Simulation summary

## LaAu4In2 in I4/mmm
DFT (r2SCAN) results
elastic constant (C11): 174 GPa
elastic constant (C12): 77.4 GPa
elastic constant (C13): 67.2 GPa
elastic constant (C33): 155 GPa
elastic constant (C44): 20.3 GPa
elastic constant (C66): 21.6 GPa

## Rh₃TiSc₂ in Cmmm
DFT (r2SCAN) results
colour CIELAB (L*): 71
colour CIELAB (a*): 4
colour CIELAB (b*): 5
colour CIELAB (C*): 6

## SrMgAsI in R-3m
r²SCAN+rVV10 results
energy above hull: 21 meV/atom
cohesive energy: 3.50 eV/atom
density: 4.11 g/cm³
formation energy with spin-orbit coupling: -1.427 eV/atom

## carbon dioxide (CO₂) in C2, -1% biaxial strain parallel to (001)
DFT (r2SCAN) results
lattice constant a: 5.974 Å
lattice constant b: 9.867 Å
lattice constant c: 4.003 Å
density: 2.708 g/cm³
mean distance to the nearest neighbour: 1.379 Å
shortest distance from O to its first shell of neighbours: 1.365 Å
expt.: unstrained CO2 (solid, Pa-3): density = 1.56 g/cm³ (solid)

## cubic germanium telluride
r²SCAN+rVV10 results
bulk modulus: 54 GPa
expt.: GeTe (rhombohedral, R3m): bulk modulus = 38.7 GPa (ceramic, 300 K, derived from ultrasonic sound velocities)

## amorphous Al–N (50 at.% Al and 50 at.% N), niobium dopant on an aluminum site
hybrid DFT (HSE06) results
remark: this method failed its lab check in oxides; a learned potential made the glass
standard deviation over sites of the transition level above valence band (+2/+1): 0.40 eV
standard deviation over sites of the transition level above valence band (+1/0): 0.12 eV

## chalcopyrite Ga₀.₅Al₀.₅As(110) surface in I4̄2d, slab thickness = 10.0 Å
hybrid DFT (HSE06) results
surface energy: 0.76 J/m2

## MoPdBaO₆ in P312, at T = 300 K
DFT (r2SCAN) results
frequency below which heat is carried (50%): 54 cm-1
frequency below which heat is carried (90%): 234 cm-1

## AuRhLa₂C in P4/mmm
DFT (r2SCAN) results
states at the Fermi level: 0.41 per eV per atom

## Zn₃Pd₄Ti₂ in C2/m
DFT (r2SCAN) results
elastic constant (C11): 246 GPa
elastic constant (C12): 146 GPa
elastic constant (C13): 105 GPa
elastic constant (C22): 192 GPa
elastic constant (C23): 147 GPa
elastic constant (C33): 213 GPa

## Zn4Se3Te in R3m
DFT (LDA) results
elastic constant C13: 39.49 GPa
elastic constant C33: 121.0 GPa
elastic constant C44: 25.68 GPa
Poisson's ratio (Hill average): 0.305
longitudinal speed of sound in a polycrystal: 4.341 km/s
transverse speed of sound in a polycrystal: 2.299 km/s

## WYN₃ in P2₁/m
DFT (r2SCAN) results
calculated smallest direct gap: 1.694 eV